DFT results

Calculations on zincochromite (Cr2ZnO4) with BLYP yield a spin magnetic moment μS on the chromium atom of 2.37 μ_B. With BLYP, we obtain for rutile CrO2 a spin magnetic moment μS on the chromium atom of 1.77 μ_B. Calculations on monoclinic CrS with HSE06+D3 (remark: D3 may have made this false) yield a spin magnetic moment μS on the chromium atom of 3.34 μ_B. As measured, it has an ordered moment of 3.4 μB (monoclinic, for Cr, neutron diffraction). With LAK, we obtain for orthorhombic CrSmO3 (No. 62) (remark: 4f moments left out) a spin magnetic moment μS on the chromium atom of 2.40 μ_B. With BLYP, we obtain for ZnCr2Se4 (Fd-3m) a spin magnetic moment μS on the chromium atom of 2.87 μ_B. Experiment gives it an ordered moment of 3.04 μB (for Cr, at 1.5 K, by neutron diffraction, on a powder). With DFT-PBEsol, we obtain for Cu3Au-type Pt3Cr a spin magnetic moment μS on the chromium atom of 2.62 μ_B and a spin magnetic moment μS on the platinum atom of 0.03 μ_B. Measurements on it find an ordered moment of 2.88 μB (for Cr, polarized neutron diffraction) and an ordered moment of 0.27 μB (Cu3Au type, for Pt, ordered state). Calculations on 3R-CrCuO2 with revPBE yield a spin magnetic moment μS on the chromium atom of 2.38 μ_B. Experiment gives CrCuO2 (R-3m) an ordered moment of 2.8 μB (single crystal, for Cr, 5 K, neutron diffraction).